RuNi3Co3Al (space group R3m) by SevenNet-0 (machine-learned potential) => volume per atom 11.4 Å3/atom
RbAgMgCl4 (space group I4mm) by rSCAN => volume per atom 26.5 Å3/atom
KU2Pt4 (space group Immm) by r2SCAN => volume per atom 23.1 Å3/atom
Ti2PtPd (space group Cmmm) by TM => volume per atom 15.1 Å3/atom
Zn2GeSiN4 (space group I-4), -2% biaxial strain parallel to (001) by r2SCAN => volume per atom 10.6 Å3/atom
SrHBr3 (space group Pna2_1) by r²SCAN+rVV10 => volume per atom 27.6 Å3/atom
HfNb2N (space group P4/nmm) by r2SCAN => volume per atom 15.1 Å3/atom
KCaI3 (space group R-3) by HSE06 => volume per atom 46.1 Å3/atom
MoP2 (space group C2/m) by r2SCAN => volume per atom 14.6 Å3/atom
Hg4CdGa2Te8 (space group I-4m2) by r²SCAN+rVV10 => volume per atom 33.1 Å3/atom
In3PS3 (space group Cm) by AM05 => volume per atom 27.1 Å3/atom
MnCoGa (space group I4mm) by PET-OMat-S (machine-learned potential) => volume per atom 12.8 Å3/atom
K3VO4 (space group Imm2) by LDA => volume per atom 17.7 Å3/atom; vs observed: K3VO4 (I-42m): volume 17.82 Å³/atom (diffraction)
Sc2InGaN4 (space group Imm2) by HSE06 => volume per atom 13.9 Å3/atom
AlN (space group F-43m) by HSE06 => volume per atom 10.4 Å3/atom; vs observed: AlN (P63mc): volume 10.43 Å³/atom (diffraction)
ScNbGe (space group P4/nmm) by PBEsol => volume per atom 18.5 Å3/atom
In2P2SnO8 (space group P-3) by BEEF-vdW => volume per atom 17.4 Å3/atom
LaHg2Cd (space group Fm-3m) by r2SCAN => volume per atom 25.2 Å3/atom
AgGa0.233Al0.767O2 (space group R-3m), random alloy by r2SCAN => volume per atom 11.2 Å3/atom
Sr2La2MgRu3O12 (space group P1) by r2SCAN => volume per atom 12.3 Å3/atom
NaHgAs (space group Pnma) by r²SCAN+rVV10 => volume per atom 22.7 Å3/atom
RbZnCl3 (space group Pnma) by r²SCAN+rVV10 => volume per atom 24.5 Å3/atom
Ni3Ga (space group Pm-3m) by r2SCAN => volume per atom 11.1 Å3/atom
A-type Y2O3 (space group P-3m1), +2.4% biaxial strain parallel to (0001) by mBEEF => volume per atom 13.9 Å3/atom; vs observed: unstrained Y2O3 (Ia-3): volume 15.07 Å³/atom (298 K, diffraction)